Simulation summary

## hexagonal Zn6Sr2Si3 (space group P-62m, hexagonal)
r2SCAN meta-GGA results
field gradient Vzz (Sr): -0.23 ×10²¹ V/m²
field gradient's asymmetry (Sr): 0.00
quadrupole coupling size (Sr): 1.69 MHz
highest NQR line (Sr): 0.281 MHz
field gradient Vzz (Si): -1.69 ×10²¹ V/m²
field gradient's asymmetry (Si): 0.09

## tetragonal VOF (vanadium(III) oxyfluoride) (space group P4_12_12, tetragonal), (100) slab, d_slab = 9.2 Å
HISS results
calculated band gap: 3.73 eV

## monoclinic V3Ta2P2 (space group C2/m, monoclinic)
r2SCAN meta-GGA results
permittivity at 633 nm (ε1): -0.18
permittivity at 633 nm (ε2): 25

## tetragonal Ag2Au8NbTa (space group P4/mmm, tetragonal), 2:2 superlattice
PET-MAD-S 1.6 (machine-learned potential) results
formation energy: -0.09 eV/atom

## monoclinic TiP4O12 (space group C2/c, monoclinic)
r2SCAN meta-GGA results
hole mass (at 9° from c): 23 m_e
hole mass (along b): 48 m_e

## tetragonal Pd9Y2Ca (space group P4/mmm, tetragonal)
r2SCAN meta-GGA results
electrons per atom (filled shells, Y 4d): 2.0
band centre from the Fermi level (filled shells, Y 4d): -2.78 eV
electrons per atom (filled shells, Pd 4d): 9.4
band centre from the Fermi level (filled shells, Pd 4d): -2.42 eV

## orthorhombic Pd2YGe (space group Pnma, orthorhombic), (211) slab
r2SCAN meta-GGA results
surface energy: 1.32 J/m2

## triclinic C12H17NO2S4 (space group P-1, triclinic)
r2SCAN+rVV10 results
mean Bader charge (C): -0.09 e
mean Bader charge (H): 0.07 e
mean Bader charge (O): -1.39 e
mean Bader charge (N): -1.59 e
mean Bader charge (S): 1.06 e

## kyawthuite (bismuth antimonate)
B3LYP results
remark: without LO-TO splitting
highest zone-center phonon: 766 cm-1
lab value: highest zone-centre phonon = 783 cm⁻¹ (powder, Raman)

## molybdenite (molybdenum disulfide) (space group P6_3/mmc, hexagonal), 600 K
r2SCAN+rVV10 results
frequency below which heat is carried (50%): 108 cm-1
frequency below which heat is carried (90%): 170 cm-1

## SrCaTeSe (space group R3m)
r2SCAN+rVV10 results
energy above hull: 42 meV/atom
cohesive energy: 4.49 eV/atom
density: 4.46 g/cm³
formation energy with spin-orbit coupling: -2.141 eV/atom

## orthorhombic ZnSr2S3 (space group Pnma, orthorhombic), Zn_{S}, on the 4c site with fractional coordinates (0.01, 0.25, 0.4)
DD-RSH-CAM results
transition level above valence band (+2/+1): 2.07 eV
transition level below conduction band (+2/+1): 2.00 eV
transition level above valence band (+1/0): 2.56 eV
transition level below conduction band (+1/0): 1.51 eV
transition level above valence band (0/-1): 3.30 eV
transition level below conduction band (0/-1): 0.77 eV

## ZnAl2S4 (space group P21)
r2SCAN meta-GGA results
bulk modulus: 26 GPa

## TaSi2(10−11) (C40 structure) with a Pd(111) overlayer
r2SCAN+rVV10 results
spacing: 1.59 Å

## monoclinic KH2PO4 (potassium dihydrogen phosphate) (space group P2/c, monoclinic)
r2SCAN shifted to the HSE06 gap results
onset of direct absorption at 1 per μm: 7.65 eV
calculated onset above band gap: 0.85 eV
onset of direct absorption at 10 per μm: 8.89 eV
direct absorption at 589 nm: 0.00 per μm
efficiency of an ideal solar cell 0.5 μm thick by direct absorption: 0.0 %

## orthorhombic AlInSrS4 (space group Cmcm, orthorhombic)
r2SCAN+rVV10 shifted to the HSE06 gap results
calculated onset above band gap: 0.56 eV
onset of direct absorption at 10 per μm: 4.23 eV
direct absorption at 589 nm: 0.00 per μm
efficiency of an ideal solar cell 0.5 μm thick by direct absorption: 3.3 %

## monoclinic UAcRb2S4 (space group P2/m, monoclinic)
r2SCAN+rVV10 shifted to the HSE06 gap results
refractive index at long wavelengths: 2.37
electronic permittivity: 5.63
refractive index at 589 nm: 1.97
birefringence at long wavelengths: 0.469
birefringence at 589 nm: 0.208
onset of direct absorption at 1 per μm: 1.00 eV

## monoclinic Zn3CuBa3 (space group C2/m, monoclinic)
r2SCAN meta-GGA results
states at the Fermi level per eV per atom of its element (Ba 5d): 0.96
states at the Fermi level per eV per atom of its element (Cu 3d): 0.066
states at the Fermi level per eV per atom of its element (Zn 3d): 0.005

## MoCoNi3 (space group Cm)
r2SCAN meta-GGA results
magnetisation: 0.44 T
spin polarisation at Fermi level: -59 %

## La3Ir2Ga4 (space group C2/m)
r2SCAN meta-GGA results
calculated band gap with spin-orbit coupling: 0.00 eV

## orthorhombic SnGa2Se4 (space group Cccm, orthorhombic), hole carriers
HSE06 + SOC results
Seebeck coefficient at 900 K (doping 1e+18 per cm³): 625 μV/K
Seebeck coefficient at 900 K (doping 1e+19 per cm³): 427 μV/K
Seebeck coefficient at 900 K (doping 1e+20 per cm³): 240 μV/K
Seebeck coefficient at 900 K (doping 1e+21 per cm³): 83 μV/K

## orthorhombic Au3V (space group Pmmn, orthorhombic)
TM results
density of states within about 0.4 eV of the Fermi level: 0.773 states/eV per atom
largest spin moment on one atom: 2.066 μB

## tetragonal CuLa2N2 (space group I4/mmm, tetragonal)
r2SCAN meta-GGA results
reflectance (450 nm): 23 %
reflectance (550 nm): 23 %
reflectance (633 nm): 25 %
reflectance (650 nm): 24 %

## rhombohedral CrScN2 (space group R-3m, rhombohedral), 600 K
r2SCAN meta-GGA results
cubic forces at classical thermal displacements percent of harmonic: 15
four phonon percent of heat carrying phonons scattering: 8
tunnelling percent of conductivity: 1